DFT results

HSE06 run on Sr2B5O9(OH)·H2O (No. 1) finished: calculated energy band gap = 6.95 eV
r²SCAN run on rubidium rhodium oxide Rb4RhO5 (No. 79) finished: convex hull distance ΔE_hull = 4 meV per atom, cohesive energy (E_coh) = 3.47 eV/atom, density = 4.41 g cm⁻³
r²SCAN run on intermetallic Ag8In2Sn (No. 12) finished: cell volume per atom = 18.7 Å^3/atom
r²SCAN run on intermetallic Ca5LaAg6 (No. 65) finished: CIELAB lightness L* = 80, a* coordinate in CIELAB color space = -8, CIELAB b* (+ yellow, − blue) = 2, chroma in the CIE L*a*b* colour space = 8
r²SCAN run on intermetallic Mg14SnBi (No. 38) finished: cell volume per atom = 23.2 Å^3/atom
r2SCAN+rVV10 with HSE06 band edges run on ZnSiSb2 (I-42d), P on Si's site finished: zero-phonon transition energy for hole capture by the q = 0 defect = 0.64 eV, relaxation energy for hole capture in charge state 0 = 0.08 eV, E_em (radiative h⁺ capture, initial charge 0) = 0.57 eV, emission bandwidth at room temperature for hole capture by a center of charge 0 = 0.15 eV
r²SCAN run on intermetallic Ti5TaPt2 (No. 115) finished: principal component of the electric field gradient at the tantalum site = 31.8 ×10²¹ V/m², electric field gradient asymmetry η at the tantalum nucleus = 0.00, modulus of the tantalum nuclear quadrupole coupling e²Qq/h = 2438 MHz, highest pure quadrupole resonance frequency of tantalum = 522 MHz
r2SCAN+rVV10 run on non-crystalline Se0.73In0.16S0.11 (remark: a learned potential made the glass) finished: density = 4.551 g cm⁻³, E-modulus = 18.778 GPa, average coordination number = 2.692, mean bond length = 2.526 angstrom, formation energy per atom = -0.150 eV/atom
r2SCAN+rVV10 run on tetragonal TaAs (001) on cubic MgPd (110) finished: minimum atom–atom distance between film and substrate = 2.58 angstrom
r²SCAN run on intermetallic SrAg6Al6 (No. 71) finished: reflectance (λ = 450 nm) = 65 %, reflectance (λ = 550 nm) = 66 %, reflectance (λ = 633 nm) = 69 %, reflectance (λ = 650 nm) = 69 %
r²SCAN run on protoenstatite (MgSiO3) finished: cell volume per atom = 10.7 Å^3/atom; vs experimental value: volume 11.19 Å³/atom (diffraction)
r2SCAN + spin-orbit coupling run on NaMnSi2O6 (C2/c) finished: magnetocrystalline anisotropy energy per unit volume = 1.13 MJ/m³, magneto-crystalline anisotropy energy E_MCA = 0.75 meV per magnetic atom, μ₀H_a = 6.5 T, magnetic hardness parameter κ = 2.72, BH_max limit = 38 kJ/m³, spin-only magnetisation = 0.44 T
r2SCAN+rVV10 run on rubidium aluminum bromide Rb2AlBr5 (No. 107) finished: ⟨q_Bader⟩(Rb) = 0.87 e, ⟨q_Bader⟩(Al) = 2.35 e, ⟨q_Bader⟩(Br) = -0.82 e
r²SCAN run on Y3CoZn (P-1) finished: modulus of the zinc nuclear quadrupole coupling e²Qq/h = 8.00 MHz, highest pure quadrupole resonance frequency of zinc = 2.25 MHz
PBEsol run on lutetium iron cobalt carbide Lu4FeCo3C4 (No. 47) finished: maximum on-site magnetic moment = 1.30 μ_B, magnetic polarization J = 0.00 T, magnitude of the spin polarisation P at the Fermi energy = 0.00 %, energy gain of the FM state over the most stable alternative spin configuration = -4 meV per magnetic atom
r2SCAN+D4 run on rubidium lithium thorium oxide Rb2Li2ThO4 (No. 12) finished: calculated minimum vertical band gap = 3.449 eV
r2SCAN+U run on calcium iron tin oxide CaFeSn2O6 (No. 137) finished: convex hull distance ΔE_hull = 6 meV per atom, density = 6.03 g cm⁻³, ΔE_f with SOC = -2.162 eV/atom
r2SCAN + spin-orbit coupling run on MnScSe3 (R-3) finished: magnetocrystalline anisotropy energy per unit volume = -0.38 MJ/m³, magneto-crystalline anisotropy energy E_MCA = -0.27 meV per magnetic atom, spin-only magnetisation = 0.41 T
r²SCAN run on intermetallic LaRhSn2 (No. 63), single manganese impurity atom (remark: it replaces Rh) finished: enthalpy of solution at saturation = 0.48 eV, solute-induced volume change = 4.5 Å³ per solute atom, solute magnetic moment = 3.7 μ_B
r²SCAN run on intermetallic Au6Zn6Ga (No. 191) finished: CIELAB lightness L* = 89, a* coordinate in CIELAB color space = 1, CIELAB b* (+ yellow, − blue) = 1, chroma in the CIE L*a*b* colour space = 2
r²SCAN run on intermetallic PtZnAl2 (No. 63) finished: ⟨q_Bader⟩(Pt) = -3.13 e, ⟨q_Bader⟩(Zn) = 0.29 e, ⟨q_Bader⟩(Al) = 1.42 e
r2SCAN+rVV10 run on cesium bismuth tin sulfide Cs2Bi2SnS6 (No. 12) finished: b-axis hole effective mass = 0.49 m₀, effective hole mass along a direction 4° from the a axis = 0.74 m₀, m_h at 4° to the (001) plane normal = 8.0 m₀
r²SCAN run on intermetallic Ti6MoAl3 (No. 11) finished: E_f = -0.32 eV/atom
r²SCAN run on intermetallic LuNiGa (No. 62) finished: imaginary part of the dielectric constant due to interband transitions at 0.5 eV = 91, imaginary part of the dielectric constant due to interband transitions at 0.75 eV = 53, imaginary part of the dielectric constant due to interband transitions at 1 eV = 30, imaginary part of the dielectric constant due to interband transitions at 1.25 eV = 25, imaginary part of the dielectric constant due to interband transitions at 1.5 eV = 22, imaginary part of the dielectric constant due to interband transitions at 2 eV = 18
PET-MAD-S 1.6 (machine-learned potential) run on In2Al2P3As (P-4m2), +3% uniaxial strain along [110] (remark: without LO-TO splitting) finished: highest Γ-point phonon frequency = 415 1/cm
r²SCAN run on intermetallic Sc2Mg3Hf2 (No. 65) finished: volume-specific absorption cross-section σ_abs/V of a small sphere in H₂O (400–700 nm) = 16 μm²/μm³, volume-specific absorption cross-section σ_abs/V of a small sphere in H₂O (700–1350 nm) = 3.3 μm²/μm³
r2SCAN+rVV10 run on Zn(0001) on RuO2(100) (rutile structure) finished: interfacial distance = 1.24 angstrom
r²SCAN run on NaOsO2F2 (No. 14) finished: principal component of the electric field gradient at the sodium site = -0.87 ×10²¹ V/m², electric field gradient asymmetry η at the sodium nucleus = 0.60, modulus of the sodium nuclear quadrupole coupling e²Qq/h = 2.18 MHz, highest pure quadrupole resonance frequency of sodium = 1.16 MHz
r²SCAN run on Y5ZrN6 (C2/m) finished: shear modulus = 138 GPa, E-modulus = 331 GPa
r²SCAN run on lutetium silicide LuSi (No. 63) (remark: metallic, and in good metals electrons carry most of the heat) finished: Wiedemann–Franz electronic thermal conductivity at room temperature = 38 W/m-K, B/G = 1.37, v_l = 4.87 km s⁻¹, v_t = 2.96 km s⁻¹, average sound velocity = 3.27 km s⁻¹, Debye temperature T_D = 360 K, glass limit of κ_lat = 0.82 W/m-K
r²SCAN run on LaScCu2Si2 (P-3m1), (10-10) surface, ending in CuSi over LaSc finished: work function φ = 4.23 eV
WC run on intermetallic MnPd7 (No. 225) (remark: not the ground state; doubtful) finished: degree of spin polarisation around E_F = -12.65 %